{"compound": "Zn₅Mn", "space_group": "Cmmm, #65", "method": "LDA", "DOS near EF (about ±0.2 eV) [states/eV per atom]": 0.428, "spin polarisation near the Fermi level [%]": -24.59, "largest atomic spin magnetic moment [μ_B]": 2.261}
{"compound": "TaCuRb₂Se₄", "space_group": "Fddd, #70", "system": "point defect F_Se, growth conditions most conducive to defect formation", "method": "r²SCAN+rVV10 with HSE06 band edges", "E_f(q = +1, EF = E_VBM) [eV]": 0.12, "E_f(q = 0, EF = E_VBM) [eV]": 1.81, "E_f(q = -1, EF = E_VBM) [eV]": 4.28}
{"compound": "Al2AsSb", "space_group": "R-3m", "system": "(010) surface, 9.5 Å film", "method": "r²SCAN", "surface energy per unit area [J m⁻²]": 0.68}
{"compound": "MgPdCm₂O₆", "space_group": "P2₁/c, #14", "method": "r²SCAN", "energy above the convex hull [meV per atom]": 0.0, "cohesive energy (E_coh) [eV/atom]": 5.62, "ρ [g/cm³]": 9.99, "net magnetisation [μB per formula unit]": 0.00, "DFT+SOC formation energy [eV/atom]": -2.566}
{"compound": "Al₃Ga₄CuLa₂", "space_group": "P-4m2, #115", "method": "r²SCAN", "Drude plasma frequency [eV]": 3.25, "√⟨v_F²⟩ [×10⁵ m/s]": 5.92, "figure of merit ρ0λ [×10⁻¹⁶ Ω m²]": 30.4, "plasma frequency along the direction where it is lowest [eV]": 2.19, "maximum plasma energy ħω_p [eV]": 3.67, "product of bulk resistivity and mean free path (ρ0λ) along the optimal axis [×10⁻¹⁶ Ω m²]": 25.1}
{"compound": "ZnCuSrF₇", "space_group": "P2₁/c, #14", "method": "r²SCAN", "formation energy per atom [eV/atom]": -2.73}
{"compound": "TlCoRhTi", "space_group": "I-4m2, #119", "method": "PBEsol", "average volume per atom [A^3/atom]": 14.9}
{"compound": "A15 SnTa₃", "method": "r²SCAN", "interband ε2 at 0.5 eV": 54, "interband ε2 at 0.75 eV": 41, "interband ε2 at 1 eV": 24, "interband ε2 at 1.25 eV": 23, "interband ε2 at 1.5 eV": 28, "interband ε2 at 2 eV": 27}
{"compound": "PdRh₂", "space_group": "P-3m1, #164", "method": "r²SCAN", "Rh 4d PDOS at EF (states/eV/Rh atom)": 1.73, "Pd 4d PDOS at EF (states/eV/Pd atom)": 1.22}
{"compound": "Ag3Zn2Al", "space_group": "P4/mmm", "method": "r²SCAN", "CIELAB lightness": 84, "a*": -1, "CIE b*": -3, "chroma in the CIE L*a*b* colour space": 3}
{"compound": "SnPbSeTe", "space_group": "Amm2, #38", "system": "(010) biaxial strain, ε = +1%", "method": "r²SCAN+rVV10", "lattice constant a [angstrom]": 4.522, "length of lattice vector b [angstrom]": 4.373, "c-axis lattice parameter [angstrom]": 12.33, "ρ [g/cm³]": 7.255, "mean distance to the closest neighbouring atom [angstrom]": 2.870, "smallest first-neighbour distance of selenium [angstrom]": 2.682}
{"compound": "Sc₂BaSi₃O₁₀", "space_group": "P2₁/m, #11", "system": "p-type carriers", "method": "HSE06 + SOC", "remark": "The holes are so heavy that they may hop rather than move in bands, which the calculation assumes", "maximum S²σ/τ at room temperature [×10¹⁰ W/(m K² s)]": 6.9, "maximum S²σ/τ at 600 K [×10¹⁰ W/(m K² s)]": 8.5, "maximum S²σ/τ at 900 K [×10¹⁰ W/(m K² s)]": 8.7}
{"compound": "KSbS2", "space_group": "C2/c", "method": "r²SCAN+rVV10 and r²SCAN", "band center of the strongest IR absorption [cm⁻¹]": 136, "IIR of the strongest band [km/mol]": 808, "infrared intensity sum [km/mol]": 1428, "frequency of the highest polar LO mode [cm⁻¹]": 346}
{"compound": "WRu3Ga2", "space_group": "P4/mmm", "method": "r²SCAN", "unscreened Drude plasma frequency ħω_p [eV]": 5.06, "unscreened plasma energy (minimum over polarisation directions) [eV]": 2.96, "lowest volume plasmon energy Ep [eV]": 19.36, "total solar absorptance of an opaque surface [%]": 45, "daylight transmittance of a 10 nm film [%]": 18, "width of the hyperbolic region [eV]": 0.11}
{"compound": "Hf3Co3GeSi2", "space_group": "P-6", "method": "LAK", "DOS near EF (about ±0.2 eV) [states/eV per atom]": 0.587}
{"compound": "ZnSr₂TeO₆", "space_group": "C2/m, #12", "method": "r²SCAN + SOC", "r²SCAN energy gap with spin-orbit interaction [eV]": 2.42, "measured": "band gap = 4.14 eV (powder, 298 K, diffuse reflectance)"}